Computed values

- Rh6FeIr in P-6m2, hexagonal, 1 + 1 superlattice: r²SCAN+SOC net moment 0.62 μB per atom
- Rb2LiZnF6 in R-3m: DFT (r2SCAN) net moment 0.10 μB per atom
- triple perovskite Ba3CoTa2O9: r²SCAN+U net moment 0.00 μB per atom [experiment: saturation moment per atom = 0.1033 μB (hexagonal (trigonal) triple perovskite, powder, 2.1 K, magnetisation isotherm)]
- MgFe2Br8 in C2/m, monoclinic: r²SCAN+U+rVV10 net moment 0.00 μB per atom
- Ta2Nb3Fe in Cmmm: DFT (r2SCAN) net moment 0.00 μB per atom
- Sb5(PO4)6 in P1: DFT (r2SCAN) net moment 0.03 μB per atom
- hexagonal perovskite Ba5Ta4O15: DFT (r2SCAN) net moment 0.00 μB per atom
- Hf7Si in C2/m: DFT (r2SCAN) net moment 0.00 μB per atom